First-principles data

Crystal; Space group; System; experiment; Functional; Remark; Result
monoclinic Pb2O3 (100) on monoclinic BiScO3 (010); -; -; -; r²SCAN+rVV10; -; "W_sep 0.82 J m-2; minimum distance across the interface d_min 2.15 angstrom; interface dipole barrier 0.29 eV"
Cu2AlSe2S; Cc; -; -; DFT (r2SCAN); -; "elastic constant C11 117 GPa; elastic constant C12 56.7 GPa; elastic constant C13 52.9 GPa; elastic constant C22 121 GPa; elastic constant C23 51.2 GPa; elastic constant C33 126 GPa"
Ag2CuSn; P4/mmm; -; -; r²SCAN+SOC; -; "DOS near EF (about ±0.2 eV) 0.288 states/eV per atom; average band velocity magnitude at EF 11.52 10⁵ m/s"
magnesium molybdate (MgMoO4); Cmcm; -; MgMoO4 (C2/m): volume = 13.23 Å³/atom (293 K, diffraction); r²SCAN+rVV10; -; atomic volume 12.8 Å^3/atom
VCo3Ga2; P4/mmm; -; -; DFT (r2SCAN); -; atomic volume 11.5 Å^3/atom
NpPu2F8; C2/m; -; -; DFT (r2SCAN); -; "first-neighbor distance r(Np–F) 2.37 angstrom; first-neighbor distance r(Pu–F) 2.41 angstrom"
CaNi2Sn3; C2/m; -; -; DFT (r2SCAN); -; electronic DOS at the Fermi energy 0.41 per eV per atom
Rb3NdV2O8; P-3m1; -; -; DFT (r2SCAN); 4f levels left out; "E_hull 0.0 meV per atom; calculated density 4.10 g/cm3"
Zr4RuCo; I422; -; -; MVS; -; "R(589 nm) 57.76 %; refractive index at 589 nm 3.431; k (589 nm) 3.586; refractive index at 193 nm 1.087; k (193 nm) 2.295"
C14H14CdN6O3S2; C2/c; -; -; r²SCAN+rVV10; -; "E_hull 192 meV per atom; cohesive energy 4.85 eV/atom; calculated density 1.89 g/cm3"
Ca3Ga9Ge2; Immm; -; -; DFT (r2SCAN); -; "number of electrons in occupied 4p states per Ge atom 2.7; mean energy of the filled germanium 4p states measured from the Fermi level -3.61 eV"
Ca2PF; Pmmn; -; -; DFT (r2SCAN); -; average electron effective mass 0.39 m0
La5Rh2Pt2; Cmce; -; -; DFT (r2SCAN); -; "Vzz(Rh) -7.44 ×10²¹ V/m²; electric field gradient asymmetry η at the rhodium nucleus 0.14"
C18H38FeN14Ni; P-1; -; -; r²SCAN+rVV10; -; formation enthalpy -0.12 eV/atom
CsLi2Cl3; Pbcn; valence-band holes; -; r²SCAN with spin–orbit coupling; -; "peak thermoelectric power factor per relaxation time at 300 K 10 ×10¹⁰ W/(m K² s); peak thermoelectric power factor per relaxation time at 600 K 17 ×10¹⁰ W/(m K² s); peak thermoelectric power factor per relaxation time at 900 K 20 ×10¹⁰ W/(m K² s)"
copper(II) thiocyanate (Cu(SCN)2); P-1; -; -; r²SCAN+rVV10; -; Weiss temperature -121 K